Computed values

According to a learned potential, quasi-harmonic to first order, at constant pressure, on a structure that the potential relaxed and DFT didn't, rhombohedral PrMgPdZn3 (R3m, #160) has a MLIP-predicted specific heat at constant pressure at 300 K of 148.8 J/(mol K). According to PBEsol, harmonic, at constant volume, hexagonal TmAgSn (P-62m, #189) has a PBEsol harmonic phonon heat capacity CV at 298 K of 72.9 J/(mol K). According to PET-OMAD-S (machine-learned potential), cubic Laves phase CaAl2 has a wavenumber of the lowest-lying optical phonon at the Brillouin zone centre (negative if imaginary) of 149.5 cm-1, an average linear CTE at 300 K of 10.65 ppm/K, a Grüneisen parameter at 300 K of 0.939, a Cp(300 K) of 70.35 J/(mol K) and an entropy S at T = 298.15 K of 88.20 J/(mol K). In the lab, it shows a standard entropy of 85.4 J/(mol K) (298 K). According to PBEsol, quasi-harmonic to first order, at constant pressure, with the electrons' part, if any, tetragonal TbNi2P2 (I4/mmm, #139) has a constant-pressure heat capacity at 300 K calculated with PBEsol of 115.5 J/(mol K). According to PET-OMAD-S (machine-learned potential), rock-salt niobium monocarbide (NbC) has an average linear CTE at 300 K of 8.626 ppm/K, a Grüneisen parameter at 300 K of 2.407, a Cp(300 K) of 38.50 J/(mol K) and an entropy S at T = 298.15 K of 40.64 J/(mol K). When NbC (Fm-3m) is measured, the linear thermal expansion coefficient is 6.6 10⁻⁶/K (B1 (NaCl), MC_x), the heat capacity is 36.8 J/(mol K) (B1) and the standard entropy is 35.4 J/(mol K) (298 K). According to PBEsol, calcite-type magnesium carbonate (MgCO3) has a wavenumber of the lowest-lying optical phonon at the Brillouin zone centre (negative if imaginary) of 213.5 cm-1, an average linear CTE at 300 K of 10.88 ppm/K, a Grüneisen parameter at 300 K of 1.322, a Cp(300 K) of 76.50 J/(mol K) and an entropy S at T = 298.15 K of 65.45 J/(mol K). Experimentally, it has a linear thermal expansion coefficient of 11 10⁻⁶/K (calcite type, mean, one-third of volume expansion), a Grüneisen parameter of 1.4 (magnesite, macroscopic thermodynamic value), a heat capacity of 75.5 J/(mol K) (298.15 K, evaluated table of thermochemical data) and a standard entropy of 65.7 J/(mol K) (298 K). According to PET-OMAD-S (machine-learned potential), niggliite (PtSn) (at a pressure of 4 GPa) has a wavenumber of the lowest-lying optical phonon at the Brillouin zone centre (negative if imaginary) of 86.71 cm-1, an average linear CTE at 300 K of 9.286 ppm/K, a basal-plane linear expansion coefficient α⊥ at 300 K of 11.37 ppm/K, an αc at 300 K of 5.124 ppm/K, a Grüneisen parameter at 300 K of 2.103 and a Cp(300 K) of 49.06 J/(mol K). Experimentally, PtSn (P63/mmc) at ambient pressure has a heat capacity of 50.2 J/(mol K) (298.15 K). At the PET-OMAD-S (machine-learned potential) level, B2 MgAg shows an average linear CTE at 300 K of 23.10 ppm/K, a Grüneisen parameter at 300 K of 2.090, a Cp(300 K) of 49.32 J/(mol K) and an entropy S at T = 298.15 K of 74.60 J/(mol K). Experiment gives MgAg (Pm-3m) a linear thermal expansion coefficient of 21 10⁻⁶/K (293 K) and a heat capacity of 48.8 J/(mol K) (290 to 373 K). At the PBEsol, harmonic, at constant volume level, La2BiBr2 (R-3m) shows a PBEsol harmonic phonon heat capacity CV at 298 K of 122.5 J/(mol K). At the PET-OMAD-S (machine-learned potential) level, hexagonal zinc sulphide (ZnS) shows a wavenumber of the lowest-lying optical phonon at the Brillouin zone centre (negative if imaginary) of 71.17 cm-1, an average linear CTE at 300 K of 8.532 ppm/K, a basal-plane linear expansion coefficient α⊥ at 300 K of 8.806 ppm/K, an αc at 300 K of 7.984 ppm/K, a Grüneisen parameter at 300 K of 0.987 and a Cp(300 K) of 45.34 J/(mol K). In experiments on it, the linear thermal expansion coefficient is 6.2 10⁻⁶/K (wurtzite 2H, 298 K, average coefficient). In experiments on ZnS (phase not stated), the Grüneisen parameter is 0.76 (298 K) and the heat capacity is 48 J/(mol K). At the PET-MAD, harmonic, at constant volume, on a structure that the potential relaxed and DFT didn't level, K2Cu2ThS4 (C2/m) (element: K) shows a constant-volume heat capacity CV at 298 K (MLIP, harmonic approximation) of 212.4 J/(mol K). At the harmonic phonons (r2SCAN+U, with PBEsol+U's Born charges) level, layered Li2MnO3 (C2/m, #12) shows a high-to-low edge ratio of the lowest vibrational band gap in r2SCAN with a Hubbard U correction (1 if no gap exists) of 1, a r2SCAN+U ZPE of 77.7 meV per atom, a r2SCAN+U vibrational entropy S_vib at 298 K of 79.8 J/(mol K) and a harmonic isochoric heat capacity at 298 K from r2SCAN with a Hubbard U correction of 106.8 J/(mol K).